{"compound": "LaGaOSe2", "space_group": "Pca21", "method": "hybrid DFT (HSE06)", "electronic dielectric constant": 6.02, "real part of the refractive index": 2.45, "optical birefringence": 0.069, "below-bandgap Fresnel reflectance": 0.177, "αel [Å³ per formula unit]": 16.5}
{"compound": "4H SiC(0001)A on R-3m RbSmO2(0001)", "method": "r2SCAN+rVV10", "work of separation W_sep [J/m^2]": 0.44, "minimum distance across the interface d_min [Å]": 3.30, "interface dipole Δ [eV]": 3.05}
{"compound": "CuAgNb2O6", "space_group": "P21", "method": "DFT (r2SCAN)", "remark": "doubtful", "average electron effective mass [m₀]": 0.80}
{"compound": "cotunnite-type ZrO2", "method": "SOGGA11-X", "computed bandgap energy [eV]": 6.61, "measured": "ZrO2 (P21/c): band gap = 5.5 eV"}
{"compound": "HfAsP", "space_group": "P4/nmm", "method": "DFT (r2SCAN)", "bulk modulus B0 [GPa]": 128}
{"compound": "NaMg4As3", "space_group": "R-3m", "method": "DFT (r2SCAN)", "Bader partial charge averaged over Na sites [e]": 0.85, "Bader partial charge averaged over Mg sites [e]": 1.58, "Bader partial charge averaged over As sites [e]": -2.39}
{"compound": "Nb6FePd", "space_group": "I4/mmm", "method": "DFT (r2SCAN)", "g(EF) [per eV per atom]": 1.01}
{"compound": "Mn(BH4)2", "space_group": "P-4n2", "method": "r2SCAN shifted to the HSE06 gap", "n(0)": 1.70, "electronic dielectric constant": 2.90, "n at 589 nm": 1.73, "birefringence in the long-wavelength limit": 0.023, "589 nm birefringence": 0.025, "constringence": 39}
{"compound": "Ga3Al2As2Sb3", "space_group": "I-4m2", "method": "DFT (PBEsol)", "Voigt–Reuss–Hill shear modulus [GPa]": 33.37, "isotropic Young's modulus in the Voigt–Reuss–Hill (VRH) scheme [GPa]": 84.07, "C11 [GPa]": 109.5, "C12 [GPa]": 23.42, "C13 [GPa]": 42.68}
{"compound": "ZrCoSi", "space_group": "P4/nmm", "method": "OFR2", "computed bandgap energy [eV]": 0.00}
{"compound": "TiTa2Nb6", "space_group": "C2/m", "method": "DFT (r2SCAN)", "modulus of elasticity in shear [GPa]": 39.1, "tensile modulus [GPa]": 109, "Poisson ratio (ν)": 0.39, "ρ_calc [g/cm3]": 9.96, "bulk modulus [GPa]": 173, "universal anisotropy index A^U": 0.43}
{"compound": "RbCaSb", "space_group": "P4/nmm", "method": "r2SCAN+rVV10", "conduction-band effective mass parallel to the ab plane [m₀]": 0.92, "c-axis electron effective mass [m₀]": 0.44}
{"compound": "SrNi4GeP2", "space_group": "P4/mmm", "method": "DFT (r2SCAN)", "remark": "metallic, and in good metals electrons carry most of the heat", "B/G": 3.42, "longitudinal wave velocity [km s⁻¹]": 4.88, "transverse wave speed cT [km s⁻¹]": 2.24, "Debye sound velocity vD [km s⁻¹]": 2.52, "Debye temp. [K]": 301, "theoretical minimum κL [W/m-K]": 0.84}
{"compound": "C16H14N2O4", "space_group": "P-1", "method": "r2SCAN+rVV10", "minimum hydrogen–oxygen bond distance d_min [Å]": 1.05, "minimum carbon–hydrogen bond distance d_min [Å]": 1.08, "minimum carbon–oxygen bond distance d_min [Å]": 1.23, "minimum carbon–nitrogen bond distance d_min [Å]": 1.33, "NN C–C separation [Å]": 1.34}
{"compound": "Zr3Ge", "space_group": "P42/n", "method": "DFT (r2SCAN)", "Zr root mean square displacement (1D RMSD) at 298 K [Å]": 0.077, "Ge root mean square displacement (1D RMSD) at 298 K [Å]": 0.073}
{"compound": "BaSrScSbO6", "space_group": "R3", "method": "MACE-MPA-0 (machine-learned potential)", "remark": "without LO-TO splitting", "highest optical phonon frequency at Γ [cm^-1]": 727}
{"compound": "CoAl7O12", "space_group": "R-3", "method": "DFT (r2SCAN)", "modulus of elasticity in shear [GPa]": 164, "tensile modulus [GPa]": 406}
{"compound": "Sr2CaIrO6", "space_group": "I4/m", "method": "DFT (r2SCAN)", "ρ_calc [g/cm3]": 6.09}
{"compound": "C10H28Co2N2O18", "space_group": "P-1", "method": "r2SCAN+U+rVV10", "net spin moment [μB per atom]": 0.00}
{"compound": "Sb(SeO3)2", "space_group": "R3", "method": "r2SCAN+rVV10", "occupation n_2p per O atom": 4.7, "O 2p-band center vs. EF (occupied states) [eV]": -4.62}
{"compound": "BaCaMgF6", "space_group": "P-31c", "method": "DFT (r2SCAN)", "occupation n_5p per Ba atom": 5.9, "occupied Ba 5p band centre relative to the VBM [eV]": -8.20, "occupation n_2p per F atom": 5.8, "occupied F 2p band centre relative to the VBM [eV]": -0.86}
{"compound": "interface between ScCo and BAs(001)", "method": "DFT (r2SCAN)", "interfacial energy σ [J/m^2]": 0.13}
{"compound": "RaCr5Se8", "space_group": "C2/m", "method": "DFT (r2SCAN)", "minimum chromium–selenium bond distance d_min [Å]": 2.53, "minimum radium–selenium bond distance d_min [Å]": 3.46}
{"compound": "CdBr2", "space_group": "R-3m", "system": "two-dimensional (2D) nanosheet, 1-layer slab", "method": "DFT (LDA)", "cleavage energy Ecl [J/m^2]": 0.21}